{"compound": "gammas-lithium iron silicate", "system": "at 300 kelvin", "method": "r2SCAN+U", "phonon frequency at 50% of cumulative κ_lat (grain size 100 nm) [1/cm]": 84, "phonon frequency at 90% of cumulative κ_lat (grain size 100 nm) [1/cm]": 200}
{"compound": "Ba2LaGaS5", "space_group": "Cmc21", "method": "r2SCAN+rVV10", "E(VB) − E(VB−1) [eV]": 0.00}
{"compound": "RuRb2Cl6", "space_group": "Fm-3m, #225", "method": "r2SCAN+rVV10", "E_above_hull [meV per atom]": 0.0, "cohesive energy [eV per atom]": 3.38, "volumetric mass density [g/cc]": 3.41}
{"compound": "PdMgCsF6", "space_group": "Imma, #74", "method": "r2SCAN meta-GGA", "number of electrons in occupied 5p states per Cs atom": 6.0, "VBM-referenced center of mass of the occupied Cs 5p partial DOS [eV]": -6.81, "number of electrons in occupied 4d states per Pd atom": 7.9, "VBM-referenced center of mass of the occupied Pd 4d partial DOS [eV]": -3.19, "number of electrons in occupied 2p states per F atom": 5.7, "VBM-referenced center of mass of the occupied F 2p partial DOS [eV]": -3.99}
{"compound": "kesterite copper zinc silicon selenide", "system": "at 300 kelvin", "method": "r2SCAN meta-GGA", "cubic force at classical thermal amplitudes (% of harmonic)": 20, "percent 4-phonon contribution to τ⁻¹ of heat-carrying phonons": 14, "coherences' conductivity κC as a percentage of total lattice thermal conductivity": 2}
{"compound": "Ca2N2Se", "space_group": "P-1", "method": "r2SCAN meta-GGA", "effective mass of electrons [m₀]": 0.96}
{"compound": "YBiO3", "space_group": "Pnma", "system": "interstitial Bi", "method": "r2SCAN with HSE06 band edges", "remark": "further charges may be stable", "(+5/+3) level relative to the valence band maximum [eV]": 0.32, "(+5/+3) level's depth below the conduction band minimum [eV]": 3.62, "(+3/+1) level relative to the valence band maximum [eV]": 1.73, "(+3/+1) level's depth below the conduction band minimum [eV]": 2.21}
{"compound": "CaEuCl4", "space_group": "Cmmm", "method": "r2SCAN+rVV10", "VB effective density of states at 300 K [cm⁻³]": 2.3e+21, "valence-band separation Ev1 − Ev2 within the VBM spin channel [eV]": 0.00}
{"compound": "hexagonal tungsten disilicide", "method": "r2SCAN shifted to the HSE06 gap", "calculated E_onset − Eg [eV]": 0.79, "direct absorption edge (α = 10 μm⁻¹) [eV]": 1.51, "optical absorption coefficient for vertical transitions at a wavelength of 589 nm [per μm]": 33, "maximum theoretical PV efficiency for a 0.5-micrometer-thick absorber (direct absorption only) [%]": 6.2}
{"compound": "cubic sodium tungstate", "method": "r2SCAN+rVV10", "V/N [Å³/atom]": 13.2, "measured": "volume = 13.59 Å³/atom (298 K, diffraction)"}
{"compound": "Sc2Pt2In", "space_group": "P4/mbm", "method": "r2SCAN meta-GGA", "partial DOS of Sc 3d states at EF per eV and Sc atom": 0.58, "partial DOS of Pt 5d states at EF per eV and Pt atom": 0.14, "partial DOS of In 5s states at EF per eV and In atom": 0.033, "partial DOS of In 5p states at EF per eV and In atom": 0.57}
{"compound": "LiNbO3-type zinc metastannate(11-20) surface", "space_group": "R3c, #161", "method": "the study of adsorption in HSE06 (starting from r2SCAN+rVV10's structures)", "remark": "at this coverage", "DFT-HSE06 adsorption energy of atomic hydrogen [eV]": -0.82}
{"compound": "VMnF6", "space_group": "P-1, #2", "method": "r2SCAN+SOC", "spin part of the magnetisation [T]": 0.66}
{"compound": "Be2MgS3", "space_group": "Cc, #9", "system": "Mg monovacancy", "method": "r2SCAN with HSE06 band edges", "remark": "further charges may be stable", "no. of unpaired e⁻ (charge +2)": 0.00, "no. of unpaired e⁻ (charge 0)": 0.00, "no. of unpaired e⁻ (charge -1)": 1, "no. of unpaired e⁻ (charge -2)": 0.00}
{"compound": "CaGe2O5", "space_group": "P-1", "method": "MGGAC", "reciprocal of the direction-averaged inverse hole effective mass [m₀]": 2.825, "median ħω of optical transitions [eV]": 11.33}
{"compound": "ordered Ge0.5Si2.5N4", "space_group": "F-43m, #216", "system": "[111] axis strained uniaxially by +1.6%", "method": "PET-OMat-S (machine-learned potential)", "V/N [Å³/atom]": 8.8}
{"compound": "Ta2AlC(0001) covered by Pr(0001)", "method": "r2SCAN+rVV10", "work of separation per unit area [J/m^2]": 3.07, "shortest nearest-neighbor distance across the interface [angstrom]": 3.02, "contact potential difference V_CPD [eV]": -1.78}
{"compound": "Hf3S4Te2", "space_group": "P3m1, #156", "method": "r2SCAN meta-GGA", "density of electronic states g(E) within roughly 0.2 eV on either side of the Fermi level [states/eV per atom]": 0.188}
{"compound": "ordered Rb0.5Li0.5HI2", "space_group": "I222, #23", "method": "HSE06 hybrid DFT", "effective mass of electrons [m₀]": 0.36}
{"compound": "AgCoLi2H6", "space_group": "P-3m1, #164", "method": "r2SCAN meta-GGA", "effective mass of electrons [m₀]": 0.58}
{"compound": "BaFe3P3O12", "space_group": "Imma, #74", "method": "r2SCAN+U", "absolute difference between majority- and minority-spin VBM energies [eV]": 1.02, "width of the fully spin-polarized energy window above the CBM [eV]": 2.61}
{"compound": "SnCoFeSi3", "space_group": "C2, #5", "method": "PET-OMat-S (machine-learned potential)", "bulk elastic modulus [GPa]": 148}
{"compound": "BaTaSbO6", "space_group": "P-31c", "method": "r2SCAN shifted to the HSE06 gap", "long-wavelength refractive index": 1.86, "ε_inf": 3.47, "index of refraction at 589 nm": 1.90, "zero-frequency electronic birefringence Δn(0)": 0.071, "Δn at 589 nm": 0.079, "Abbe's number": 38}
{"compound": "cubic dicalcium stannide", "system": "n-type conduction", "method": "HSE06+SOC", "S (300 K, doping 1e+18 cm⁻³) [uV/K]": -464, "S (300 K, doping 1e+19 cm⁻³) [uV/K]": -270, "S (300 K, doping 1e+20 cm⁻³) [uV/K]": -106, "S (300 K, doping 1e+21 cm⁻³) [uV/K]": -30}